r²SCAN gives Au6Mg5 (Immm) a CIELAB lightness of 93, a redness (a*) of 0.00, a b* value of 0.00 and a C* of 0.00.
r²SCAN predicts that CrGa (Pm-3m) (-1.6% uniaxial strain along [111]) has a cell volume per atom of 14.6 A^3/atom. In the lab, unstrained CrGa (R-3m) shows a volume of 13.78 Å³/atom (diffraction).
r²SCAN+rVV10 gives I-42d SiO2(101) on F-43m GaN(110) a shortest film–substrate distance of 1.75 Å.
r²SCAN gives Sn4La10O3 (I4/mmm) an occupation n_5d per La atom of 2.0, a barycentre of the filled part of the La 5d band referenced to the Fermi energy of -2.05 eV, an occupation n_4f per La atom of 0.2, a barycentre of the filled part of the La 4f band referenced to the Fermi energy of -1.94 eV, an occupation n_5s per Sn atom of 1.4 and a barycentre of the filled part of the Sn 5s band referenced to the Fermi energy of -7.20 eV.
r²SCAN predicts that Co3Ti2Ge2 (R3m) has a density of electronic states at εF of 0.52 per eV per atom.
r²SCAN+rVV10 predicts that Bi4Pd4Ba3 (Immm) has an interband part of Im ε(ω) at a photon energy of 3 eV of 7.8 and an interband part of Im ε(ω) at a photon energy of 5 eV of 6.4.
r²SCAN predicts that SnCoHf (F-43m) has a cell volume per atom of 19.0 A^3/atom.
HSE gives AuBa5P2O (Cmc21) a theoretical band gap of 0.00 eV.
r²SCAN predicts that Sr2CmNbO6 (P21/c) has an E_form of -3.27 eV atom⁻¹.
GGA-PBEsol gives WVNb (I4mm) (remark: without LO-TO splitting) an ω_max(Γ) of 262 cm-1.
r²SCAN+U predicts that cobalt(II) tellurite (Pnma) has an average net Bader charge per Co atom of 1.42 e, an average net Bader charge per Te atom of 2.36 e and an average net Bader charge per O atom of -1.26 e.
r²SCAN predicts that SnGa2Sr8 (C2/m) has an occupation n_5p per Sn atom of 4.3 and a barycentre of the filled part of the Sn 5p band referenced to the Fermi energy of -1.57 eV.
r²SCAN+rVV10 and HSE06 gives C5H11CoNO7S (P21) a maximum e33 over all directions of 0.05 C m⁻², a maximum d33 over all directions of 1.7 pC/N, a maximum shear piezoelectric coefficient d of 4.2 pC/N, an absolute value of the hydrostatic piezoelectric modulus dh of 0.4 pC/N, an effective g33 along the optimum direction of 42.8 mV m/N and a highest electromechanical coupling constant K² (thickness mode) of 0.1 %.
r²SCAN predicts that GaAuS2 (I-42d) (on the lattice of AgGaS2) has an effective mass of electrons of 0.07 mₑ.
HSE predicts that Zn2CaCs2SeS3 (Cm) has an E_form of -1.38 eV atom⁻¹.
HSE gives TaY3O7 (Cmcm) (-1% biaxial strain in the (010) plane) a theoretical band gap of 5.04 eV.
r²SCAN gives Mn4NiPt5 (Pmmm) a density of electronic states at εF of 0.47 per eV per atom.
GGA-PBEsol predicts that PtBa3O4 (I4/mmm) (remark: without LO-TO splitting) has an ω_max(Γ) of 627 cm-1.
r²SCANh predicts that Ta4TlLi4Cs7O16 (P1) has a static εr of 10.4.
HSE06 + SOC gives Ti2La2O5S2 (I4/mmm) a 900 K intrinsic carrier concentration of 6.7e+14 cm⁻³.
r²SCAN predicts that V4MgLiN6 (P6322) has a theoretical band gap of 0.00 eV.
r²SCAN+rVV10 predicts that CoFeLa2 (R3m) has a relative change in magnetic moment per unit volumetric strain, (dM/M)/(dV/V) of 0.96 and a bulk modulus of elasticity of 32.3 GPa.
HSE06 + SOC gives Ga2SeS2 (Imm2) an a-axis electrical conductivity per relaxation time σ/τ of the undoped material at 900 K of 0.00035 ×10¹⁸ per Ω m s, a conductivity-to-relaxation-time ratio (undoped, b direction, 900 K) of 0.00011 ×10¹⁸ per Ω m s and a relaxation-time-normalized electrical conductivity of the undoped crystal parallel to the c axis at 900 K of 0.00017 ×10¹⁸ per Ω m s.
r²SCAN gives calcium gallogermanate (C2) an elastic shear modulus of 43 GPa and a Young's modulus of 115 GPa.
r²SCAN+rVV10 predicts that Hf(0001) on top of SnS2(0001) (remark: this method failed a lab check: work of separation) has a work of separation of 3.56 J/m².
GFN1-xTB (tight binding) predicts that Ga5N4Sb (R3m) (-0.5% biaxial strain in the (0001) plane) has a cell volume per atom of 14.8 A^3/atom.
r²SCAN+SOC predicts that Hf2AlSiGe (Cm) has a cell volume per atom of 17.1 A^3/atom.
r²SCAN + SOC gives TcTlKCl6 (P-31c) an orbital magnetic moment of chlorine with spins along c of 0.003 μB and a Cl orbital magnetic moment (spin quantization axis along [1 −1 0]) of 0.003 μB.
r²SCAN predicts that Ba2Au5Ga3 (Ibam) has a cell volume per atom of 23.2 A^3/atom.
r²SCAN+rVV10 predicts that MoW3Te2Se6 (P3m1) has a mean Bader atomic volume of tungsten of 15.0 Å3, a mean Bader atomic volume of molybdenum of 14.1 Å3, a mean Bader atomic volume of tellurium of 27.7 Å3 and a mean Bader atomic volume of selenium of 24.6 Å3.
HSE predicts that ThCaSi2O7 (C2) has a theoretical minimum direct band gap of 6.39 eV, a bandgap calculated with spin–orbit coupling (SOC) of 6.35 eV and a theoretical smallest same-k valence-to-conduction gap with SOC of 6.37 eV.
GGA-PBEsol gives a (001)-oriented surface of KHSe3 (P-1) (12.6 Å film) a specific surface energy of 0.21 J/m².